Formula, Symmetry, System, measured, Functional, Remark, Result
Ag2 In1, "Pnma, no. 62", "neutral C interstitial defect (C(i)), supercell of 24 atoms, under silver-rich conditions", -, r2SCAN+D3(BJ)-ATM, -, formation enthalpy 3.58 eV
As4 Hf2 Ni3 Pd1 Zr1, "Pm, no. 6", -, -, r2SCAN, -, density of states at the Fermi level with spin-orbit coupling 0.12 per eV per atom
C12H6S6, "C2/c, no. 15", at the lattice parameters of C12H6Se6, -, vdW-DF3-opt1, -, CBM effective mass 2.90 m_0
V9S8, P1, -, -, r2SCAN, -, formation energy -1.05 eV/atom
cubic Be3N2, -, -, -, r2SCAN, -, electron effective mass mn* (density of states) 0.60 m_0; effective conduction band density of states (300 K) 1.2e+19 cm^-3; energy of the next conduction band above the lowest one 0.00 eV; effective mass of holes 1.1 m_0; hole DOS effective mass 3.4 m_0; valence-band effective DOS at 300 K 1.6e+20 cm^-3
η-MgZn2, "P63/mmc, no. 194", -, "C11 = 107.3 GPa (single crystal, single-crystal measurement), C12 = 45.5 GPa (single crystal, single-crystal measurement), C13 = 27.4 GPa (single crystal, single-crystal measurement), C33 = 126.4 GPa (single crystal, single-crystal measurement), C44 = 27.7 GPa (single crystal, single-crystal measurement)", r2SCAN, -, elastic constant C11 136 GPa; elastic constant C12 57.2 GPa; elastic constant C13 35.0 GPa; elastic constant C33 155 GPa; elastic constant C44 38.3 GPa
Tb2NiMnO6, P21/c, -, -, r2SCAN+U, -, Mn NQCC (absolute value) 9.92 MHz; maximum manganese nuclear quadrupole resonance (NQR) frequency 2.85 MHz
Ba1 P10, "Cmc21, no. 36", "P monovacancy (V(P)), 4a site at (0, 0.45, 0.94)", -, r2SCAN with HSE06 band edges, further charges may be stable, 0–0 transition energy for electron capture starting from charge state 0 1.17 eV; classical barrier for nonradiative electron capture in the 0 charge state 0.01 eV
Ba6 P1 Sn2, "P21/c, no. 14", -, -, r2SCAN, -, hydrostatic pressure coefficient of the energy gap 79.9 meV/GPa; computed ∂Eg/∂(ln V) -1.31 eV; computed volume deformation potential of the minimum direct band gap -1.50 eV; log-log slope of magnetic moment versus volume 0.23; bulk modulus of elasticity 16.4 GPa
Ag1 Se2 Tl1, "P-31m, no. 162", -, Ag1 Se2 Tl1 (phase not stated): band gap = 0.72 eV, HSE06, -, computed band gap 0.00 eV
SnGeSe2, Pmc21, -, -, "HSE06, with r2SCAN's spin-orbit correction", -, computed bandgap of the PV cell absorber 1.01 eV
Al3YC3, R-3m, random alloy, -, HSE06, "The cell didn't keep the structure that is given, since its atoms moved up to 1.2 Å from their sites, so its values are those of a distorted form", computed band gap 1.45 eV
Ag2 Au1 Ba5 O1, "Cmc21, no. 36", -, -, r2SCAN, -, mean net atomic charge of Ba from Bader analysis 1.16 e; mean net atomic charge of Ag from Bader analysis -1.41 e; mean net atomic charge of Au from Bader analysis -1.52 e; mean net atomic charge of O from Bader analysis -1.47 e
B1 Ga4 P5, "R3m, no. 160", pressurized to 6 GPa, -, PET-OMat-S (machine-learned potential), -, volume 17.8 Å^3/atom
Cu2 O4 Sb2 Se2 Sr1, "I4/mmm, no. 139", -, -, r2SCAN+rVV10, -, ε1 at 633 nm 2.3; imaginary part of the relative permittivity at 633 nm 1.0
CmSbSe, "P4/nmm, no. 129", -, -, r2SCAN+rVV10, -, shortest Sb–Sb bond length 2.95 angstrom; shortest Cm–Se bond length 2.96 angstrom
α-NiS, "P63/mmc, no. 194", -2.25% biaxial strain parallel to (0001), -, rSCAN, doubtful, ⟨vF⟩ 3.570 10⁵ m/s
Ag1 Li3 Pu2 Se6, "C2/m, no. 12", -, -, r2SCAN, -, mean net atomic charge of Li from Bader analysis 0.91 e; mean net atomic charge of Ag from Bader analysis 0.43 e; mean net atomic charge of Pu from Bader analysis 1.82 e; mean net atomic charge of Se from Bader analysis -1.13 e
chalcopyrite LiAlTe2, -, "Mg-on-Al substitution (Mg(Al)), under the most favorable growth conditions for the defect", -, r2SCAN+rVV10 with HSE06 band edges, further charges may be stable, "defect formation energy ΔHD,q (q = +1, EF = EV) 1.10 eV; defect formation energy ΔHD,q (q = 0, EF = EV) 1.04 eV; defect formation energy ΔHD,q (q = -1, EF = EV) 1.59 eV"
Fe1 Pd4 Sc5, "P4/mmm, no. 123", -, -, MS0, -, formation energy -0.83 eV/atom
Bi1 Eu1 Sb1, "Cmcm, no. 63", -, -, r2SCAN+rVV10, -, ρ × λ (worst axis) 106 ×10⁻¹⁶ Ω m²
Co2 Ga1 W1, "P4/mmm, no. 123", -, -, HSE06, -, density of electronic states g(E) within roughly 0.4 eV on either side of the Fermi level 0.247 states/eV per atom
In6 Li2 Na1, "Immm, no. 71", -, -, r2SCAN, -, formation energy -0.25 eV/atom
Np3 P4 Zr1, "Cmmm, no. 65", -, -, r2SCAN, -, mean energy of the filled phosphorus 3p states measured from the Fermi level -3.04 eV
Cd1 Cs1 Se3 Y1, "Cmcm, no. 63", antisite Cd on the Y sublattice (Cd(Y)), -, r2SCAN+rVV10 with HSE06 band edges, -, "PL FWHM (300 K, electron capture, initial charge 0) 0.50 eV"
orthorhombic perovskite BaTiO3, -, "C-on-O substitution (C(O)), on the 4e position, fractional coordinates 0.5, 0.24, 0.27", -, r2SCAN with HSE06 band edges, "By its imaginary polar vibration the perfect crystal would distort at 0 K, and these numbers are for the undistorted form", number of unpaired electrons (q = +4) 0.00; number of unpaired electrons (q = 0) 0.00; number of unpaired electrons (q = -1) 1; number of unpaired electrons (q = -2) 0.00
Al1 Zr5, "P4/mmm, no. 123", -, -, r2SCAN, -, 4d orbital population per Zr atom (occupied states) 3.1; mean energy of the filled zirconium 4d states measured from the Fermi level -1.47 eV; 3p orbital population per Al atom (occupied states) 2.3; mean energy of the filled aluminum 3p states measured from the Fermi level -2.62 eV
Ni2 Rh1 Ti1, "P4/mmm, no. 123", -, -, r2SCAN, -, formation energy -0.56 eV/atom
Cu8 Ga4 Mn2 Sc1 Ti1, "I4/mmm, no. 139", -, -, r2SCAN, -, volume 13.5 Å^3/atom
Fe3 Ga2 Mn1, "C2/c, no. 15", -, -, r2SCAN+DMFT at 600 K with a fixed double counting, -, "relative resistivity variation (assumed scattering rate 1/τ → 0.1/τ) 4 %; paramagnetic PF (DMFT, 600 K) 0.0 μW/(cm K²); κe(600 K) from paramagnetic DMFT 10.0 W/m-K"
Hf2 N2 O1, "P1, no. 1", -, -, r2SCAN, -, elastic constant C11 378 GPa; elastic constant C12 150 GPa; elastic constant C13 151 GPa; elastic constant C22 374 GPa; elastic constant C23 151 GPa; elastic constant C33 373 GPa
inverse spinel Zn2SnO4, "P4122, no. 91", -, -, r2SCAN+rVV10, -, shear modulus of elasticity 64 GPa; modulus of elasticity in tension 172 GPa